## rhombohedral InAl$_{4}$N$_{2}$P$_{3}$ (R3m, no. 160), biaxially strained by -1% in the (0001) plane
HSE06 results
cell volume per atom: 16.9 A^3/atom

## tetragonal Zr$_{2}$Al (I4/mcm, no. 140), under uniaxial strain of +1.5% in the [100] direction
r²SCAN results
lattice parameter c: 5.387 Å
density: 5.487 g cm⁻³
⟨d$_{NN}$⟩: 2.852 Å
shortest Al–X distance (X in the first shell): 2.694 Å
d$_{max}$ from Al to its first coordination shell: 2.937 Å
strain averaged over the two transverse directions: -0.517 %
experiment: unstrained Zr2Al (I4/mcm): a = 6.854, c = 5.501 Å (powder, X-ray diffraction); unstrained Zr2Al (phase not stated): density 5.654 g/cm³ (X-ray density)

## orthorhombic Na$_{3}$MoO$_{3}$N (Pmn2$_{1}$, no. 31), conduction electrons
HSE06 + SOC results
maximum S²σ/τ at 300 K: 8.7 ×10¹⁰ W/(m K² s)
maximum S²σ/τ at 600 K: 18 ×10¹⁰ W/(m K² s)
maximum S²σ/τ at 900 K: 21 ×10¹⁰ W/(m K² s)

## FeCo3Pt4 (Pmma)
r2SCAN + SOC results
anisotropy constant K: 4.17 MJ/m³
anisotropy energy E$_{ani}$: 0.70 meV per magnetic atom
magnetocrystalline anisotropy field μ₀H_A: 8.9 T
magnetic hardness parameter κ: 1.94
theoretical limit of the magnetic energy product (BH)_max: 277 kJ/m³
spin contribution to the magnetization: 1.18 T